{"compound": "TaAg2LiSe4", "space_group": "I-4, no. 82", "system": "-3% [100] uniaxial strain", "method": "DFT-PBEsol", "theoretical Eg^dir [eV]": 1.509}
{"compound": "Lu8Y7AlO32", "space_group": "Cm, no. 8", "method": "DFT-r2SCAN", "net spin moment [Bohr magnetons per atom]": 0.00}
{"compound": "NpAcCe2O8", "space_group": "Pmmm, no. 47", "method": "DFT-r2SCAN", "me* along b [m_0]": 5.8, "electron effective mass along [001] [m_0]": 6.2, "electron mass parallel to the a-axis [m_0]": 10}
{"compound": "YF3(010)/Ca4P2O(001) interface", "method": "r2SCAN+rVV10 with HSE06 band edges", "band offset VBM(YF3) − VBM(Ca4P2O) [eV]": -6.50, "band offset CBM(YF3) − CBM(Ca4P2O) [eV]": 1.78}
{"compound": "BeZnSn2As4", "space_group": "I-4", "method": "r2SCAN+SOC", "remark": "doubtful: it includes the strain energy of another functional's geometry", "E_f [eV per atom]": -0.25}
{"compound": "SrMg2Sb2", "space_group": "P-3m1", "system": "O on Sb's site, in the growth that favours it most", "method": "r2SCAN+rVV10 with HSE06 band edges", "defect formation energy of the +1 charge state for EF at the valence band edge [eV]": 1.83, "defect formation energy of the 0 charge state for EF at the valence band edge [eV]": 2.74, "defect formation energy of the -1 charge state for EF at the valence band edge [eV]": 4.12}
{"compound": "AlScPAs", "space_group": "R3m, no. 160", "method": "MACE-MPA-0+D3(BJ) (machine-learned potential)", "remark": "without LO-TO splitting", "highest Γ-point phonon frequency [cm⁻¹]": 391}
{"compound": "half-Heusler VCoSn", "space_group": "F-43m", "method": "rSCAN", "theoretical Eg^dir [eV]": 1.375}
{"compound": "Pb2O3", "space_group": "R-3, no. 148", "observed": "Pb2O3 (P21/c): volume 15.28 Å³/atom (diffraction)", "method": "DFT-HSE06", "average volume per atom [Å³/atom]": 19.7}
{"compound": "FeZnGeO4", "space_group": "P4_122, no. 91", "method": "r2SCAN+U", "avg. Bader charge (Zn) [e]": 1.36, "avg. Bader charge (Fe) [e]": 1.44, "avg. Bader charge (Ge) [e]": 2.51, "avg. Bader charge (O) [e]": -1.33}
{"compound": "SrTeO4", "space_group": "Pbcn, no. 60", "system": "at a temperature of 300 K", "method": "DFT-r2SCAN", "κ_lat [W/(m K)]": 3.0, "lattice thermal conductivity κl in the absence of isotopic disorder [W/(m K)]": 3.0, "lattice thermal conductivity κL for 100 nm grains [W/(m K)]": 2.2, "lattice component of thermal diffusivity [mm²/s]": 1.5, "CV [MJ/(m³ K)]": 2.03, "anharmonic linewidth/frequency (heat-capacity-weighted, %)": 1.8}
{"compound": "BeCs2Se2", "space_group": "Cmmm, no. 65", "method": "r2SCAN+rVV10 shifted to the HSE06 gap", "long-wavelength refractive index": 1.95, "high-frequency dielectric constant": 3.81, "index of refraction n for 589 nm light": 2.03, "long-wavelength refractive-index anisotropy": 0.203, "refractive-index anisotropy at 589 nm": 0.246, "Abbe no.": 18}